Calculated properties

r²SCAN+rVV10 run on KCeIO6 (P312, No. 149) finished: formation energy = -1.72 eV per atom
PET-OMAD-S (machine-learned potential) run on hexagonal NbB2, 6 GPa finished: bulk modulus = 260 GPa
PBE run on Zr2Re3Os (P63/mmc, No. 194) finished: shear modulus = 71.7 GPa, Young's modulus = 197 GPa
PBEsol run on B2 YCu finished: density = 6.304 g/cm³, mean distance to the nearest neighbour = 2.966 Å, lattice constant a = 3.425 Å, mean distance from the Cu site to its 8 nearest neighbours = 2.966 Å [experimental value: a = 3.477 Å (300 K)]
PBEsol run on Ni (Fm-3m), Cd substituting for Ni, 1 in 27 finished: lattice constant a = 3.496 Å, mean distance from the doped site to its 12 nearest neighbours = 2.529 Å, change in volume per atom = 2.780 %
derived from the RPA on formation and cohesion (on PBEsol's orbitals) run on SrZnSi2N4 (P-62c, No. 190) finished: formation energy per N atom by the RPA = -2.12 eV
r2SCAN run on NaSc2CF2 (P-3m1, No. 164) finished: formation energy = -2.20 eV per atom
HSE06 run on ordered MoS0.5Te1.5 (Imm2, No. 44), (010) in-plane biaxial strain of +0.5% finished: computed smallest direct gap = 0.924 eV
r²SCAN+rVV10 run on SbICl2 (Pnma, No. 62) finished: density = 4.04 g/cm³, energy above competing phases = 28 meV/atom, cohesive energy = 2.55 eV/atom
r²SCAN+U run on FeIn(BO3)2 (R-3, No. 148) finished: largest atomic moment = 4.08 μB, magnetisation = 0.00 T, lead of parallel spins over the best other order = -7 meV per magnetic atom
r2SCAN run on CuScSe2 (C2/m) finished: density = 5.33 g/cm³, energy above competing phases = -3 meV/atom, cohesive energy = 4.54 eV/atom [experimental value: CuScSe2 (trigonal, P-3): density = 5.39 g/cm³ (X-ray)]
r2SCAN run on Cr3PtN (P-4m2, No. 115) finished: density = 9.80 g/cm³, energy above competing phases = 18 meV/atom, cohesive energy = 4.70 eV/atom, states at Fermi level = 0.74 per eV per atom
DD-r²SCANH with spin-orbit coupling run on ordered Mg0.5Zn0.5O (P4/mmm, No. 123) finished: computed band gap = 4.86 eV [experimental value: Mg0.5Zn0.5O (alloy, P63mc): band gap = 4.5 eV (film)]
r2SCAN run on TiReRuGa (F-43m, No. 216) finished: formation energy = -0.31 eV per atom
HSE06@PBE run on In2AlN3 (P-3m1) finished: computed smallest direct gap = 2.210 eV
r²SCAN+U run on Mn2TiRuO6 (R3, No. 146) finished: density = 5.49 g/cm³, energy above competing phases = 81 meV/atom, states at Fermi level = 0.27 per eV per atom
a hybrid's calculation of manganese's light (HSE06 ΔSCF on r²SCAN+U's structure, scaled to measurement) run on Ca3TeO6 (P21/c), ion: Mn2+ finished: energy of Mn²⁺'s emission = 2.13 eV
PBE run on YBi2O4Br (P4/mmm, No. 123) finished: shear modulus = 34 GPa, Young's modulus = 88 GPa
r²SCAN+rVV10 run on Co3RuP2 (Pmn21, No. 31) finished: volume = 11.1 Å³ per atom
r2SCAN run on Cs2ThO3 (Cmc21, No. 36) finished: density = 5.97 g/cm³, energy above competing phases = 49 meV/atom, cohesive energy = 5.28 eV/atom [experimental value: Cs2ThO3 (cubic): density = 6.349 g/cm³ (theoretical (X-ray) density)]
r2SCAN run on Ca2Pt2Si (Fdd2, No. 43) finished: formation energy = -1.09 eV per atom
HSE06 run on KOH (P21/c) finished: static dielectric constant = 8.6
HSE06 run on RbBeB3O6 (R3) finished: computed least direct gap = 7.35 eV
HSE06@PBE run on ordered Sn0.5Si0.5O2(010) (Cmmm, No. 65), slab thickness = 6.5 Å finished: computed band gap = 3.20 eV
r2SCAN run on EuCuBeSi2 (I-4m2, No. 119) finished: bulk modulus = 96 GPa
PBE0@PBE run on cubic Rb2S, (001) in-plane biaxial strain of +0.8% finished: computed band gap = 3.71 eV
r²SCAN+U run on MoF5 (C2/m, No. 12) finished: density = 3.62 g/cm³, energy above competing phases = -5 meV/atom [experimental value: density = 3.5 g/cm³]
r²SCAN, quasi-harmonic to first order run on Hf4Al3 (P6/mmm) finished: mean linear thermal expansion at 300 K by r2SCAN = 7.8 10⁻⁶/K, mean linear thermal expansion from 300 to 1000 K by r2SCAN = 8.2 10⁻⁶/K, mean Grüneisen parameter at 300 K by r2SCAN = 1.39, thermal pressure coefficient at 300 K by r2SCAN = 2.82 MPa/K
PET-OMAD-S (machine-learned potential) run on L21 HfPd2Al finished: shear modulus (Hill average) = 24.06 GPa, Young's modulus (Hill average) = 68.70 GPa, elastic constant C11 = 186.0 GPa, elastic constant C12 = 144.2 GPa, elastic constant C44 = 26.41 GPa, Poisson's ratio (Hill average) = 0.428
r2SCAN run on KInCl3 (P312, No. 149) finished: density = 2.40 g/cm³, energy above competing phases = 58 meV/atom, cohesive energy = 3.08 eV/atom
r2SCAN run on BaOs2Si2 (I4/mmm, No. 139) finished: net magnetic moment = 0.00 μB per atom
PBEsol run on calcite-type ZnCO3, 10 GPa finished: shear modulus (Hill average) = 67.99 GPa, Young's modulus (Hill average) = 181.2 GPa, elastic constant C11 = 334.5 GPa, elastic constant C12 = 158.1 GPa, elastic constant C13 = 126.6 GPa